{"compound": "rhombohedral ordered Sn0.5Ge0.5S0.5Se0.5", "space_group": "R3m", "system": "-1.5% biaxial strain in the (0001) plane", "method": "DFT-PBEsol", "volume [Å³ per atom]": 22.5}
{"compound": "monoclinic In4 Lu1", "space_group": "C2/m", "system": "no spin", "method": "DFT (r2SCAN)", "volume [Å³ per atom]": 24.4}
{"compound": "CaSn2Ge2", "space_group": "P-3m1", "method": "PBE+D3(BJ)", "volume [Å³ per atom]": 25.6}
{"compound": "tetragonal Al1 B3 N4", "space_group": "P-4m2", "system": "-1.5% biaxial strain in the (100) plane", "method": "MACE-MPA-0 (machine-learned potential)", "volume [Å³ per atom]": 6.8}
{"compound": "tetragonal ordered Cs0.5K0.5F", "space_group": "P4/mmm", "method": "PET-OMAD-S (machine-learned potential)", "volume [Å³ per atom]": 23.2}
{"compound": "tetragonal Ag1 Ir3", "space_group": "P4/mmm", "method": "PET-OMAD-S (machine-learned potential)", "volume [Å³ per atom]": 14.7}
{"compound": "orthorhombic Ag1 Au1 Cu1 In1", "space_group": "Pmm2", "system": "1 + 1 superlattice", "method": "DFT-PBE", "volume [Å³ per atom]": 17.7}
{"compound": "cubic LaB6 (lanthanum hexaboride)", "space_group": "Pm-3m", "method": "PET-OMat-S (machine-learned potential)", "volume [Å³ per atom]": 10.2, "experiment": "volume = 10.26 Å³/atom (diffraction)"}
{"compound": "rhombohedral Co3 Mg2 Si1", "space_group": "R-3m", "method": "DFT-PBE", "volume [Å³ per atom]": 13.2}
{"compound": "Mn2FeO4", "space_group": "C2/c", "method": "DFT (r2SCAN)", "volume [Å³ per atom]": 10.9}
{"compound": "hexagonal PbS (lead sulfide)", "space_group": "P6_3/mmc", "method": "PET-OMAD-S (machine-learned potential)", "volume [Å³ per atom]": 26.1, "experiment": "PbS (Fm-3m): volume = 25.98 Å³/atom (200 K, diffraction)"}
{"compound": "TcF3", "space_group": "R-3c", "method": "DFT (r2SCAN)", "volume [Å³ per atom]": 13.0}
{"compound": "Sn2GeSi", "space_group": "P-4m2", "system": "+2.4% biaxial strain in the (001) plane", "method": "DFT (r2SCAN)", "volume [Å³ per atom]": 28.7}
{"compound": "tetragonal Ir2 Mg1 O6", "space_group": "P4_2/mnm", "method": "DFT (r2SCAN)", "volume [Å³ per atom]": 10.5}
{"compound": "monoclinic Na4 O3 Sn1", "space_group": "Cc", "method": "DFT (r2SCAN)", "volume [Å³ per atom]": 16.5}
{"compound": "tetragonal Al2 As2 Ga1 Sb1", "space_group": "I-4m2", "method": "DFT-PBE", "volume [Å³ per atom]": 25.8}